P (phosphorus) in R-3m, +1.2% uniaxial deformation along [0001] | r2SCAN+D3(BJ) | theoretical E_g 2.59 eV; vs measured: unstrained P (black phosphorus (orthorhombic), Cmce): band gap 0.33 eV (4.4 K, scanning tunneling spectroscopy)
SrVO3 in I4/mcm | r2SCAN+U | V NQCC (absolute value) 3.84 MHz | highest nuclear quadrupole resonance frequency of vanadium 0.770 MHz
HCl in Cmc21 | r2SCAN+rVV10 | energy spacing of the two uppermost valence bands 0.28 eV
P4/mmm TiAlN2(001) [rock salt (100)] on Fd-3m LiGa(100) | r2SCAN+rVV10 | work of separation (WoS) 1.52 J m-2 | minimum interfacial distance 1.99 Å | CPD -2.15 eV